Simulation summary

We ran PET-OMAD-S (machine-learned potential) on rock-salt niobium carbide (NbC) [#225] (under 6 GPa) and found that its average linear thermal expansion coefficient at 300 K is 8.844 10⁻⁶/K, its macroscopic Grüneisen parameter at 300 K is 2.747, its heat capacity C_p at 300 K is 38.00 J/(mol K) and its standard entropy at 298.15 K is 39.30 J/(mol K). Experiment gives NbC (Fm-3m) at ambient pressure a heat capacity of 37.32 J/(mol K) (300 K) and a standard entropy of 36.401 J/(mol K) (298 K). Experiment gives NbC (fcc, Fm-3m) at ambient pressure a linear thermal expansion coefficient of 6.7 10⁻⁶/K. When SrPbF4 (strontium lead fluoride) [#123] is calculated with PET-OMAD-S (machine-learned potential), the average linear thermal expansion coefficient at 300 K is 22.50 10⁻⁶/K, the macroscopic Grüneisen parameter at 300 K is 2.102, the heat capacity C_p at 300 K is 145.44 J/(mol K) and the standard entropy at 298.15 K is 196.44 J/(mol K). We ran PET-OMAD-S (machine-learned potential) on TiNbH4 (titanium niobium hydride) [#123] and found that its average linear thermal expansion coefficient at 300 K is 8.367 10⁻⁶/K, its macroscopic Grüneisen parameter at 300 K is 1.795, its heat capacity C_p at 300 K is 57.900 J/(mol K) and its standard entropy at 298.15 K is 64.68 J/(mol K). When B2AsN [#115] is calculated with LDA, the average linear thermal expansion coefficient at 300 K is 4.707 10⁻⁶/K, the macroscopic Grüneisen parameter at 300 K is 1.164, the heat capacity C_p at 300 K is 59.00 J/(mol K) and the standard entropy at 298.15 K is 42.40 J/(mol K). When Mo (molybdenum) [#229] is calculated with PET-OMAD-S (machine-learned potential), the average linear thermal expansion coefficient at 300 K is 5.530 10⁻⁶/K, the macroscopic Grüneisen parameter at 300 K is 1.703, the heat capacity C_p at 300 K is 23.45 J/(mol K) and the standard entropy at 298.15 K is 29.19 J/(mol K). Experimentally, it has a linear thermal expansion coefficient of 4.9 10⁻⁶/K (bcc), a Grüneisen parameter of 1.57 (293 K, from expansion), a heat capacity of 5.68 cal/(mol K) (bcc) and a standard entropy of 28.66 J/(mol K) (bcc, 298.15 K). When rock-salt LiBr [Fm-3m] is calculated with PET-OMAD-S (machine-learned potential), the average linear thermal expansion coefficient at 300 K is 38.45 10⁻⁶/K, the macroscopic Grüneisen parameter at 300 K is 1.737, the heat capacity C_p at 300 K is 49.98 J/(mol K) and the standard entropy at 298.15 K is 72.66 J/(mol K). Experimentally, LiBr (Fm-3m) has a linear thermal expansion coefficient of 49.8 10⁻⁶/K (300 K), a Grüneisen parameter of 1.7 (298 K, thermal expansion), a heat capacity of 49.059 J/(mol K) (298.15 K, from polynomial fit to data) and a standard entropy of 74.27 J/(mol K) (298.15 K). When fcc lithium (Li) is calculated with PBE, the average linear thermal expansion coefficient at 300 K is 39.61 10⁻⁶/K, the macroscopic Grüneisen parameter at 300 K is 0.868, the heat capacity C_p at 300 K is 23.64 J/(mol K) and the standard entropy at 298.15 K is 26.59 J/(mol K). Experiment gives Li (Im-3m) a linear thermal expansion coefficient of 46 10⁻⁶/K (293 K, recommended value) and a Grüneisen parameter of 0.9 (298 K). Experiment gives Li (bcc, Im-3m) a heat capacity of 24.77 J/(mol K) (293.15 K) and a standard entropy of 29.12 J/(mol K) (298 K). When In2SbP [#115] is calculated with PBEsol, the average linear thermal expansion coefficient at 300 K is 5.187 10⁻⁶/K, the macroscopic Grüneisen parameter at 300 K is 0.622, the heat capacity C_p at 300 K is 94.40 J/(mol K) and the standard entropy at 298.15 K is 154.64 J/(mol K). We ran PET-OMAD-S (machine-learned potential) on rock-salt hafnium carbide (HfC) and found that its average linear thermal expansion coefficient at 300 K is 6.658 10⁻⁶/K, its macroscopic Grüneisen parameter at 300 K is 1.746, its heat capacity C_p at 300 K is 38.76 J/(mol K) and its standard entropy at 298.15 K is 41.58 J/(mol K). When it is measured, the linear thermal expansion coefficient is 6.48 10⁻⁶/K, the heat capacity is 34.4 J/(mol K) (298.15 K) and the standard entropy is 9.85 cal/(mol K) (298 K). We ran PBEsol on Sr2NBr (strontium nitride bromide) [#166] and found that its average linear thermal expansion coefficient at 300 K is 16.49 10⁻⁶/K, its macroscopic Grüneisen parameter at 300 K is 1.536, its heat capacity C_p at 300 K is 95.64 J/(mol K) and its standard entropy at 298.15 K is 142.24 J/(mol K). When fcc titanium (Ti) is calculated with PBEsol, the average linear thermal expansion coefficient at 300 K is 8.058 10⁻⁶/K, the macroscopic Grüneisen parameter at 300 K is 1.113, the heat capacity C_p at 300 K is 25.05 J/(mol K) and the standard entropy at 298.15 K is 34.77 J/(mol K). Experimentally, Ti (P63/mmc) has a Grüneisen parameter of 1.09 (zero-pressure value) and a standard entropy of 30.63 J/(mol K) (298.15 K). Experimentally, Ti (hcp, P63/mmc) has a linear thermal expansion coefficient of 8.5 10⁻⁶/K (298 K) and a heat capacity of 25.2 J/(mol K). We ran LDA on rock-salt PbTe [Fm-3m] and found that its average linear thermal expansion coefficient at 300 K is 16.36 10⁻⁶/K, its macroscopic Grüneisen parameter at 300 K is 1.906, its heat capacity C_p at 300 K is 50.70 J/(mol K) and its standard entropy at 298.15 K is 106.58 J/(mol K). In experiments on it, the linear thermal expansion coefficient is 19.6 10⁻⁶/K (300 K, X-ray diffraction), the Grüneisen parameter is 2.03 (rocksalt, temperature-independent value, diffraction), the heat capacity is 50.7 J/(mol K) and the standard entropy is 110 J/(mol K) (298 K).